K3DyAs2S8 (C2/c), (11-1) surface plane, terminated by half a layer of K over half a layer of K, half a layer of K and S | r2SCAN+rVV10 (remark: 4f levels left out) | tensile surface stress averaged over directions 0.1 N/m
BaCu2Se2 (P-3m1) | DFT-r2SCAN (remark: without LO-TO splitting) | highest zone-center phonon frequency 184 cm-1
olivine-type Ca2SiSe4, La_Ca, site 4c at 0.23 0.25 0.48, in the growth that favours it most | r2SCAN+rVV10 with HSE06 band edges | formation energy with Fermi level at valence band top (charge +1) -0.96 eV
Ni3Te2 (C2/m) | r2SCAN+rVV10 | resistivity times mean free path along worst axis 17.9 ×10⁻¹⁶ Ω m²
Sr3BN3 (P4/mmm), Sr_i, in the growth that favours it most | r2SCAN with HSE06 band edges (remark: further charges may be stable) | formation energy with Fermi level at valence band top (charge +2) 2.50 eV | formation energy with Fermi level at valence band top (charge +1) 3.78 eV | formation energy with Fermi level at valence band top (charge 0) 5.09 eV
Mg4IrPdGe2 (P-6m2) | optB88-vdW | computed band gap 0.00 eV
monoclinic Bi4Ti3O12, Cl_O, site 2a at 0.22 0.3 0.19 | r2SCAN with HSE06 band edges (remark: further charges may be stable) | zero phonon line (hole capture at charge 0) 3.27 eV
Li2MgSiS4 (Pmn21) | DFT-r2SCAN | computed band gap 3.80 eV
CuMg4V2O10 (P1) | DFT-HSE06 | largest atomic moment 0.71 μB | magnetisation 0.00 T | lead of parallel spins over the best other order -4 meV per magnetic atom
rock-salt YN | DFT-r2SCAN | computed least direct gap 0.98 eV; vs measured: smallest direct gap = 1.45 eV (powder, optical absorption edge)
CsNaPo (P4/nmm) | r2SCAN+rVV10 shifted to the HSE06 gap | computed onset above band gap 0.13 eV | onset of direct absorption at 10 per μm 3.10 eV | direct absorption at 589 nm 0.00 per μm | efficiency of an ideal solar cell 0.5 μm thick by direct absorption 16.1 %
HfZr2N4 (Pnma) | DFT-HSE06 | computed least direct gap 0.57 eV | computed band gap with spin-orbit coupling 0.57 eV
Ta4W3Fe (Pmmm) | DFT-r2SCAN | resistivity times mean free path along worst axis 20.6 ×10⁻¹⁶ Ω m²
SrSn4 (I4/mmm) | DFT-r2SCAN | density 5.920 g/cm³ | mean distance to the nearest neighbour 3.062 Å | lattice constant a 5.621 Å | lattice constant c 9.988 Å | mean distance from the Sn site to its first shell of neighbours 2.989 Å
AlSCl (R3m), +1.6% uniaxial strain along [11-20] | r2SCAN+D3(BJ) | onset of strong absorption (10 per μm) 5.546 eV | reflectance at 589 nm 11.50 % | refractive index at 589 nm 2.026 | extinction coefficient at 589 nm 0.000 | refractive index at 193 nm 3.181 | extinction coefficient at 193 nm 1.142
RhSbSe (P213), V_Se | r2SCAN with HSE06 band edges | unpaired electrons (charge +2) 0.00 | unpaired electrons (charge +1) 1 | unpaired electrons (charge 0) 0.00
SrZrO3–Ba0.5Sr0.5ZrO3 heterointerface, pseudomorphic on PbZrO3(001) | a dielectric-dependent hybrid with spin–orbit coupling | hole barrier from the first layer into the second -0.0862 eV | computed first layer's gap 5.91 eV | computed second layer's gap 5.49 eV
Zn3(AsO4)2 (P21/c), N_O, site 4e at 0.18 0.63 0.75, in the growth that favours it most | r2SCAN with HSE06 band edges | formation energy with Fermi level at valence band top (charge 0) 3.73 eV | formation energy with Fermi level at valence band top (charge -1) 6.24 eV
Li3BiMnO6 (C2) | r2SCAN+U | distance to the next valence band of its spin 0.06 eV
NiRh2Cu6 (P-1) | DFT-r2SCAN | field gradient Vzz (Ni) 4.03 ×10²¹ V/m² | field gradient's asymmetry (Ni) 0.29 | quadrupole coupling size (Ni) 15.8 MHz | highest NQR line (Ni) 8.00 MHz | field gradient Vzz (Rh) 5.29 ×10²¹ V/m² | field gradient's asymmetry (Rh) 0.78
Y3Cu3Sb4 (I-43d) | DFT-r2SCAN | mean Bader basin volume (Y) 16.0 Å³ | mean Bader basin volume (Cu) 16.4 Å³ | mean Bader basin volume (Sb) 30.5 Å³
Te2Se (R3m), two-dimensional structure, 1 layer | TASK (remark: doubtful) | surface electron affinity 4.57 eV
Na2Ta4O11 (R-3c), Ta on Na's site | r2SCAN with HSE06 band edges (remark: further charges may be stable) | zero phonon line (hole capture at charge +3) 4.01 eV
double perovskite Sr2AlTaO6, Zn_Ta, 1 in 4 | N12 | largest spin moment on one atom 0.268 μB